Values from experiment

- Sr(MnGe)2 (I4/mmm, Z = 2, 295 K, powder X-ray diffraction): conventional cell volume (experimental) 202.6 Å³, or 20.26 Å³ per atom